Calculations on HoPdGa2 (space group Cmcm) with DFT-r2SCAN yield a closest Ga–Ga contact distance of 2.57 Å, a first-neighbor distance r(Pd–Ga) of 2.64 Å and a first-neighbor distance r(Ho–Pd) of 2.90 Å. Calculations on the calcium niobium fluoride CaNbF₆ (space group C2/m) with DFT-r2SCAN yield a volume per atom of 18.9 Å³/atom. With DFT-r2SCAN, we obtain for intermetallic BaMg₂Zn₉ (space group R3̄m) a modulus of rigidity of 34.3 GPa, an elastic modulus (E) of 87.6 GPa, a Poisson's ratio of 0.28, a theoretical density of 6.04 g/cm³, a bulk modulus under hydrostatic loading of 64.9 GPa and a universal anisotropy index (5G_V/GR + KV/KR − 6) of 0.47. With DFT-HSE06, we obtain for a vacant Cu site in Cu1 Ni1 S3 Sb1 (space group P2₁2₁2₁) an acceptor level (0/−1) above Ev of 0.02 eV and an acceptor level (0/−1) below Ec of 1.40 eV. Calculations on the (11-1) surface of VO2(M1) (space group P21/c) with r²SCAN+U+rVV10 yield a surface energy of 0.66 J/m2. Calculations on O5 Ru1 S1 (space group C2/c) with DFT-r2SCAN yield a modulus of rigidity of 64.3 GPa, an elastic modulus (E) of 155 GPa, a Poisson's ratio of 0.21, a theoretical density of 4.40 g/cm³, a bulk modulus under hydrostatic loading of 64.5 GPa and a universal anisotropy index (5G_V/GR + KV/KR − 6) of 3.8. Calculations on the titanium tantalum carbide Ti₃TaC₄ (space group Pm3̄m) with DFT-r2SCAN yield an electric field gradient Vzz at Ti of -0.18 ×10²¹ V/m², an asymmetry parameter of the electric field gradient at Ti of 0.00, an absolute value of the nuclear quadrupole coupling constant of titanium of 1.05 MHz, a highest ν_NQR(Ti) of 0.225 MHz and an electric field gradient Vzz at Ta of 0.00 ×10²¹ V/m². Calculations on the nickel titanium oxide Ni₁₅Ti₄O₂₄ (space group P3̄m1) with r²SCAN+U yield a magnetic moment of 0.37 μ_B/atom. With r²SCAN+SOC, we obtain for Nb2Fe3Ga (space group P63/mmc) an orbital contribution to the Nb magnetic moment with spins oriented along the a axis of -0.007 Bohr magnetons. Calculations on B2 Ba1 O7 Sc2 (space group Cmcm) with DFT-HSE06 yield a formation energy from the elements of -3.15 eV per atom. With DFT-r2SCAN, we obtain for the magnesium indium gallium sulfide MgInGaS₄ (space group I4̄) an n-type DOS effective mass of 0.29 m₀, a 300 K effective density of conduction-band states NC of 3.8e+18 per cm³, an E_CB2 − E_CB1 of 0.98 eV, a mh* of 1.2 m₀, a density-of-states mass md* for holes of 3.7 m₀ and an effective density of states in the valence band at room temperature of 1.8e+20 per cm³. Calculations on the strontium titanium oxide Sr₄Ti₄O₁₁ (space group Amm2) with r²SCAN+U yield an average atomic basin volume of strontium from Bader analysis of 16.0 Å3, an average atomic basin volume of titanium from Bader analysis of 8.7 Å3 and an average atomic basin volume of oxygen from Bader analysis of 13.0 Å3. With BLYP, we obtain for As1 Nb1 Si1 (space group P4/nmm) a DOS within ~0.2 eV of EF of 0.240 states/eV per atom. With SevenNet-0 (machine-learned potential), we obtain for calcium indium oxide (space group Fd3̄m) a min. optical phonon freq. at Γ (imag. as negative) of 82.75 1/cm. Calculations on Re replacing Mo in ordered W₀.₅Mo₀.₅S₂ (space group Amm2) with r²SCAN+rVV10 with HSE06 band edges yield an emission linewidth at room temperature for hole capture by the 0 charge state of 0.23 eV. With r²SCAN+rVV10, we obtain for the strontium lead sulfide SrPb₂S₃ (space group Immm) a formation energy from the elements of -1.28 eV per atom. Calculations on intermetallic RhGa₂Sn (space group Cmcm) with DFT-r2SCAN yield a volume per atom of 17.6 Å³/atom. With rSCAN, we obtain for VRe (space group Pm-3m) a computed electronic band gap of 0.00 eV. With r²SCAN+rVV10, we obtain for Br1 F1 I1 Np1 (space group R3m) an energy above the convex hull of 0.0 meV atom⁻¹, a cohesive energy (E_coh) of 4.74 eV per atom, a theoretical density of 6.85 g/cm³ and a formation energy with SOC of -2.486 eV per atom. Calculations on the silver magnesium gallium selenide AgMgGaSe₃ (space group Cm) with r²SCAN+rVV10 yield a CBM effective mass of 0.16 m₀. Calculations on PtTe2I (space group C2/m) with r²SCAN+rVV10 yield a CIELAB lightness L* of 80, a redness (a*) of -4, a b* (CIELAB color) of -4 and a chroma C* of 6. In experiments on In2O3 (Ia-3), the band gap is 2.8 eV (cubic). Calculations on bixbyite indium sesquioxide with DSH yield a computed largest spacing between adjacent energy levels near the Fermi level of 3.650 eV and a computed HOMO-LUMO energy gap ΔEHL of 3.650 eV. Calculations on Hf3ZrBi4 (space group Pmmn) with r²SCAN+rVV10 yield a number of electrons in occupied 6p states per Bi atom of 3.4 and an occupied Bi 6p band centre relative to EF of -2.54 eV. With r²SCAN with HSE06 band edges, we obtain for interstitial Cu in yttrium cyanamide (space group R3̄c) (growth conditions giving the lowest defect formation energy) (remark: further charges may be stable) a defect formation energy at mid-gap of 1.62 eV. With DFT-HSE06, we obtain for the yttrium nickel zinc silicide Y₂NiZnSi₂ (space group Pmm2) (at 2.5 GPa) a volume per atom of 18.5 Å³/atom. With SOGGA, we obtain for Mn3NbAg8 (space group P3m1) (at 10 GPa) a magnetic moment of 0.91 μ_B/atom. With DFT-r2SCAN, we obtain for Li8Sr4Fe4Al4As11P (space group Cmm2) a maximum atomic magnetic moment μ_max of 2.78 Bohr magnetons, a μ_0M_s of 0.00 T, a magnitude of the spin polarisation of the Fermi-level density of states of 0.00 % and a magnetic energy difference ΔE = E_other − EFM (lowest-energy other order) of -308 meV per magnetic atom. With DFT-r2SCAN, we obtain for a two-dimensional structure of Pt2 S1 Se5 V1 (space group Cm) (2 layers thick) (remark: doubtful) a CBM depth below vacuum of 5.16 eV. With DFT-r2SCAN, we obtain for intermetallic Sc₄FeAu₃ (space group P4/mmm) a number of electrons in occupied 3d states per Sc atom of 1.9, an occupied Sc 3d band centre relative to EF of -2.09 eV, a number of electrons in occupied 3d states per Fe atom of 6.9, an occupied Fe 3d band centre relative to EF of -1.91 eV, a number of electrons in occupied 5d states per Au atom of 9.6 and an occupied Au 5d band centre relative to EF of -5.23 eV. Calculations on Ti4AlC2 (space group Cmcm) with DFT-r2SCAN yield a Ti 3d partial density of states at the Fermi level per eV per Ti atom of 0.68, an Al 3p partial density of states at the Fermi level per eV per Al atom of 0.13 and a C 2p partial density of states at the Fermi level per eV per C atom of 0.069. Calculations on Eu2Zn2As3 (space group C2/m) with DFT-r2SCAN yield a reflectance at 450 nm of 39 %, a reflectance at 550 nm of 35 %, a reflectance at 633 nm of 34 % and a reflectance at 650 nm of 34 %. In the lab, Ni3Fe (Pm-3m) shows a volume of 11.14 Å³/atom (diffraction). With r²SCAN+rVV10, we obtain for intermetallic Ni₃Fe (space group Pmmm) a volume per atom of 10.7 Å³/atom.